According to r2SCAN+rVV10, BaP4Te2 [Pnma] has an electric field gradient (EFG) Vzz at barium nuclei of 2.86 ×10²¹ V/m², an asymmetry parameter of the electric field gradient at Ba of 0.13, an absolute value of the nuclear quadrupole coupling constant of barium of 16.3 MHz and a highest zero-field quadrupole resonance frequency of the Ba nuclei of 8.18 MHz. According to r2SCAN+rVV10, Y6Ge2AsTe3 [#12] has a DOS at the Fermi level of 0.19 per eV per atom. According to r2SCAN+rVV10 shifted to the HSE06 gap, strontium cadmium phosphide (Sr2CdP2) [#36] has a calculated onset energy in excess of the band gap Eg of 0.21 eV, an optical absorption edge at 10 μm⁻¹ (direct transitions only) of 2.55 eV, a direct absorption coefficient at 589 nm of 2.8 per μm and an ideal solar cell efficiency η (thickness L = 0.5 μm, direct absorption) of 22.7 %. At the DFT (PBEsol) level, Sr2SeH2 [#139] shows an atomic volume of 20 Å3/atom. At the DFT (PBEsol) level, Zn15Sn16BSb32 [#81] shows an elastic shear modulus of 22 GPa and an elastic modulus of 57 GPa. At the DFT (PBEsol) level, tin hafnium bromide (SnHfBr6) [#12] shows a calculated electronic band gap of 2.2 eV. According to HISS, Ca incorporated on the Ti sublattice in TiO2-II [#60] (1 in every 8 substituted) has a calculated largest gap near EF of 2.600 eV, a calculated occupied-unoccupied gap of 1.755 eV, a total spin magnetic moment of the cell of 2 μB and a maximum site-projected spin moment of 0.690 μB. Experiment gives TiO2 (Pbcn) a band gap of 3.18 eV (powder, nanostructure, valence-loss EELS and UV-VIS diffuse reflectance). According to DFT (r2SCAN), barium strontium beryllium oxide (Ba3SrBe2O6) [#164] has an energy above the ground-state hull of 92 meV per atom, a crystal binding energy relative to isolated atoms of 5.53 eV atom⁻¹ and a calculated density of 4.90 g cm⁻³. At the DFT (r2SCAN) level, intermetallic SrLa4Zn5 [#123] shows a Sr 4d PDOS at EF (states/eV/Sr atom) of 0.63, a La 5d PDOS at EF (states/eV/La atom) of 1.21, a La 4f PDOS at EF (states/eV/La atom) of 0.13 and a Zn 3d PDOS at EF (states/eV/Zn atom) of 0.013. According to PET-OMat-S (machine-learned potential), the intermetallic EuHgPb (10-10) surface [#186] (film 17.2 angstroms in thickness) has a specific surface energy of 0.6 J/m^2. At the hybrid DFT (HSE06) level, Al incorporated on the Mg sublattice in brannerite-type MgV2O6 shows a trap level Et − Ev (0/+) of 3.57 eV and a donor ionization energy (0/+) of 0.58 eV. At the r2SCAN with spin–orbit coupling level, holes in calcium gold fluoride (CaAu2F12) [#5] (remark: The holes are so heavy that they may hop rather than move in bands, which the calculation assumes) shows a S (300 K, doping 1e+18 cm⁻³) of 842 μV K⁻¹, a S (300 K, doping 1e+19 cm⁻³) of 644 μV K⁻¹, a S (300 K, doping 1e+20 cm⁻³) of 445 μV K⁻¹ and a S (300 K, doping 1e+21 cm⁻³) of 247 μV K⁻¹.